formula; space group; system; method; result; lab value
Li2ZnSi; P6_3/mmc; -; r2SCAN with the coupling to phonons; Sommerfeld coefficient γ in r2SCAN 1.00 mJ/(mol K²); -
Tl2NaRhF6; Fm-3m; -; LDA (VWN); calculated band gap 1.57 eV; -
TlInO2; P63/mmc; -; DFT-r2SCAN; "density 9.46 g/cm³; energy above competing phases 55 meV/atom"; -
LiCaScN2; P3m1; -; GW (G0W0@r2SCAN); calculated band gap 3.85 eV; -
Cr2Si2O7; C2/m; -; r2SCAN+U; magnetic moment 0.00 μB/atom; -
Sb2O3; P3; -; DFT-PBE; calculated least direct gap 3.63 eV; Sb2O3 (Pccn): band gap 3.32 eV (powder, UV-Vis diffuse reflectance)
NbB2; P6_3/mmc; -; DFT-r2SCAN; "largest atomic moment 0.27 μB; magnetisation 0.26 T; size of the spin polarisation at Fermi level 42 %; lead of parallel spins over the best other order 3 meV per magnetic atom"; -
Ti5AlI2; I4/mmm; sheet, 2 layers; PBE+D3(BJ); cleavage energy 0.44 J/m2; -